DFT results

Compound	Symmetry	System	Functional	Remark	Cell volume per atom [Å³ per atom]	experimental value
Si5C	P-6m2	-	GFN1-xTB (tight binding)	-	18.3	-
Lu₂Pt₂Al	C2/m	-	r2SCAN	-	19.7	-
Rb₂NbSeBrCl₄	I4mm	-	r2SCAN+D3(BJ)-ATM	-	29.3	-
Na₂CaMgF₆	P2₁/c	-	r2SCAN	-	12.6	-
Cd₃Mg₂S₄Se	R3m	-	MACE-MPA-0 (machine-learned potential)	-	25.8	-
MnPd₆Ag₅	Cmmm	-	r2SCAN	-	15.8	-
hexagonal GeO₂	-	-	HSE06	-	14.1	volume 13.54 Å³/atom (298 K, diffraction)
NaAlSi	P4/nmm	-	PBEsol+D3(BJ)	-	19.6	volume 21.03 Å³/atom (diffraction)
Ge₂Sn₅C	Amm2	-	r2SCAN+SOC	-	27.3	-
Sc₃Se₂S₂	C2/m	+3% biaxial strain parallel to (001)	HISS+SOC	-	22.1	-
ZnGa₂HfS₆	P1	-	r2SCAN+rVV10	-	20.9	-
Ag₂GaBSSe₃	P1	-	TM	doubtful: the cell isn't fully relaxed	20.3	-